Calculated properties

As2Te2S (R-3m) by DFT-HSE06 → calculated band gap 0.96 eV
eulytite (bismuth orthosilicate) by BLYP → calculated band gap 3.85 eV; vs expt.: optical gap 4.35 eV (single crystal, transmission cut-off wavelength)
Ge₂Sb₂Se₅ (No. 164) by DFT-HSE06 → calculated band gap 0.00 eV
C26H20MnN10O4S2 (P-1) by DFT-HSE06 → calculated band gap 2.08 eV
Bi₄Ti₃Cs₂Se (No. 166), no spin by r²SCAN+rVV10 → calculated band gap 0.00 eV
Ba2Hg3Sb2 (C2/m) by DFT-HSE06 → calculated band gap 0.00 eV
orthorhombic GaScSr₂O₅ by DFT-HSE06 → calculated band gap 4.51 eV
InNiSc (No. 51) by DFT-r2SCAN → calculated band gap 0.00 eV
Fe2CuAlC (P4/mmm) by DFT-r2SCAN → calculated band gap 0.00 eV
AlScBa (No. 129), on the lattice of BaScSn by revTPSS → calculated band gap 0.00 eV
CuIr₃La₂Sb₄ (No. 115) by DFT-r2SCAN → calculated band gap 0.00 eV
IrAl₂O₆ (No. 136) by DFT-HSE06 → calculated band gap 0.99 eV
α-sodium monouranate by DFT-HSE06 → calculated band gap 3.84 eV
RhCdAgCl₆ (No. 163) by DFT-HSE06 → calculated band gap 2.93 eV
CoK₃Br₆ (No. 14) by r²SCAN+U+rVV10 → calculated band gap 0.92 eV
WCaF₅ (No. 15) by DFT-HSE06 → calculated band gap 3.26 eV